Calculated properties

YPt₃ [P6₃/mmc] was studied in r2SCAN meta-GGA, where its mean interband ε2 from 800 to 2500 nm equals 31.
Ir(111)/Lu(0001) was studied in r2SCAN+rVV10, where its work of separation equals 5.21 J/m², its shortest distance across equals 2.53 Å and its contact potential equals 2.06 eV.
Within HSE06 hybrid DFT, titanium dioxide-II(001) surface (O termination above Ti, from the bulk band edges) is found to have a surface ionization energy of 8.17 eV. In the lab, TiO2 (P42/mnm) shows a surface ionisation energy of 7.36 eV (single crystal, (001) face, photoelectron spectroscopy).
Within HSE06 hybrid DFT, marcasite-type nickel diselenide [Pnnm] is found to have a calculated least direct gap of 1.60 eV and a calculated band gap with spin-orbit coupling of 1.22 eV.